First-principles data

According to r²SCAN, Al₂Pd₈Sb (space group No. 12) has a plasma frequency ω_p of 5.01 eV, a √⟨v_F²⟩ of 6.28 ×10⁵ m/s, a product of electrical resistivity ρ and carrier mean free path λ of 13.1 ×10⁻¹⁶ Ω m², a minimum plasma energy ħω_p of 4.49 eV, a maximum plasma energy ħω_p of 5.46 eV and a ρ × λ (best axis) of 12.1 ×10⁻¹⁶ Ω m².

At the r²SCAN level, In₄Mg₇Sr₃ (space group No. 12) shows a single-crystal elastic constant C46 of -1.8 GPa.

According to r2SCAN+rVV10, HNiS₂ (space group No. 31) has an enthalpy of formation of -0.4 eV per atom.

According to GGA-PBEsol, BeSiN₂ (beryllium silicon nitride) (space group No. 156) has an enthalpy of formation of -1.1 eV per atom.

At the r2SCAN + spin-orbit coupling level, CrN₃Th₂ (space group No. 71) shows a MAE/V of 1.31 MJ/m³ and a magnetic anisotropy energy (MAE) of 0.72 meV per magnetic atom.

At the r²SCAN level, ScSn₁₂Sr₃ (space group No. 123) shows a modulus of rigidity of 23.9 GPa, an E-modulus of 61.5 GPa, a Poisson's coefficient ν of 0.29, a crystal density of 6.57 g/cm³, a K of 48.3 GPa and a universal anisotropic index of 0.26.

According to r²SCAN, Ge₂Nb₃Te₅ (space group No. 221) has a volume per atom of 23 Å³ per atom.

According to HSE, AsCuZn (space group No. 186) has a frequency of the lowest Γ-point optical mode (negative values denote imaginary frequencies) of 38.24 1/cm.

At the HSE06+D3 level, C12H12N2S2 (space group P-1) (at 3 GPa) shows a calculated band gap of 3.2 eV.

According to r²SCAN, BaNb2O6 (space group P-3) has an enthalpy of formation of -3.1 eV per atom.

According to r2SCAN with HSE06 band edges, Ca on Cs's site in Cs(NH3)NH2 (space group Pnma) (in equilibrium with the phases into which the crystal would decompose) has a ΔH_f (E_F = E_VBM + E_g/2) of 0.46 eV.

At the r²SCAN level, Bi₂IrLiO₆ (space group No. 14) shows an EFG tensor eigenvalue V_zz for Li of -0.091 ×10²¹ V/m², an electric field gradient asymmetry η at the lithium nucleus of 0.95, a magnitude of the Li quadrupole coupling constant of 0.088 MHz, a highest Li NQR frequency of 0.050 MHz, an EFG tensor eigenvalue V_zz for Bi of -27.5 ×10²¹ V/m² and an electric field gradient asymmetry η at the bismuth nucleus of 0.07.

According to r2SCAN+U, KO₁₆Ti₈ (space group No. 2) has a closest Ti–O contact distance of 1.91 Å and a closest K–O contact distance of 2.99 Å.

When ZnSe (zincblende, F-43m) is measured, the highest zone-centre phonon is 207 cm⁻¹ (Raman scattering). At the r²SCAN level, wurtzite zinc(II) selenide (remark: without LO-TO splitting) shows a highest-frequency Γ mode without LO–TO splitting of 214 1/cm.

According to HSE, MnBi2 (space group Pnnm) (remark: not the ground state; doubtful: it relaxed to a cell whose proportions differ from the given one's by over 8%) has a volume per atom of 28 Å³ per atom.

According to r2SCAN+rVV10, InS₃Si (space group No. 12) has a volume per atom of 22 Å³ per atom.

According to r²SCAN, HfV4Mo (space group F-43m) has a normalized volume derivative of the magnetic moment, (V/M)(dM/dV) of 14.8 and a K of 188 GPa.

At the r2SCAN+rVV10 level, Ac₂CeK₃S₆ (space group No. 12) shows a DOS effective mass m_d* of the conduction band of 11 m0, a conduction-band effective DOS at room temperature of 9.7e+20 cm^-3, a ΔE to next CB (same spin) of 0.00 eV, a spin splitting between the conduction band edges of 0.06 eV, a hole density-of-states effective mass of 19 m0 and a N_V (300 K) of 2.1e+21 cm^-3.

According to r2SCAN+rVV10, Sn-119 Moessbauer spectrometry of AgCl₈K₂Sn (space group No. 2) has a Sn isomer shift δ (vs. CaSnO₃ or SnO₂) of 0.69 mm/s, a ΔE_Q(Sn) of -0.56 mm/s, an EFG tensor eigenvalue V_zz for Sn of 6.66 ×10²¹ V/m² and an electric field gradient asymmetry η at the tin nucleus of 0.30.

According to HSE, a Clᵢ center in non-crystalline YO (atomic ratio Y:O = 40:60) (remark: this method missed its lab check; a learned potential made the glass; only 3 of 6 sites gave a value) has a standard deviation over sites of the vertical charge transition level above the VBM, charge 0 to -1 of 0.40 eV.

At the r2SCAN+rVV10 level, Fm-3m Rh(110) on Pna21 BeSiN2(010) (remark: this method failed a lab check: work of separation) shows an ideal work of separation of 2.47 J/m2.

According to r²SCAN, CoFeGaIr (space group No. 216) has an incompressibility of 221 GPa.

At the r2SCAN + spin-orbit coupling level, Al₂K₃Sb₃ (space group No. 63) shows an energy separation of the spin-split valence bands of 0.00 meV, a VB spin-splitting coefficient α of 0.00 eV Å, a spin-splitting energy ΔE (CB) of 0.00 meV and a coefficient α of the linear-in-k spin splitting in the conduction band of 0.00 eV Å.

According to GGA-PBEsol, SrCu3O4 (space group Pm-3n) has an enthalpy of formation of -1.2 eV per atom.